[r²SCAN] TiNbAu4 intermetallic (space group P4/mmm): ε2 at 3 eV excluding the intraband (Drude) term = 8.7, ε2 at 5 eV excluding the intraband (Drude) term = 9.7
[revPBE] NaBa4Sb3O12 (space group Im-3m) (remark: of the electrons alone, at long wavelengths): RI = 2.10, birefringence Δn = 0.000
[r²SCAN] Sr3SF3 (space group R-3): S quadrupolar coupling constant CQ (absolute value) = 1.53 MHz, maximum sulfur nuclear quadrupole resonance (NQR) frequency = 0.765 MHz, electric field gradient Vzz at F = -0.80 ×10²¹ V/m², electric field gradient asymmetry η at the fluorine nucleus = 0.15
[r²SCAN+rVV10] PtScTe (space group P4/nmm): bulk modulus = 82 GPa
[r²SCAN+D4] rocksalt chromium nitride (space group Fm-3m): bulk modulus = 273 GPa [measured: bulk modulus 257 GPa (powder, 300 K, synchrotron X-ray diffraction in a large-volume press)]
[PBEsol+U] Li3UO4 (lithium uranium oxide) (space group P2/c): maximum site-projected spin moment = 0.835 μ_B
[r²SCAN+rVV10 shifted to the HSE06 gap] Fr2KInCl6 (francium potassium indium chloride) (space group Fm-3m): long-wavelength index of refraction = 1.69, ε_inf = 2.85, real part of the complex refractive index at 589 nm = 1.71, Abbe coefficient = 45, direct optical absorption onset E_onset at 1 μm⁻¹ = 5.43 eV, calculated absorption onset relative to the band gap = 0.30 eV
[r²SCAN] ScTiAl2 intermetallic (space group P4/mmm): density of states at the Fermi level = 0.78 per eV per atom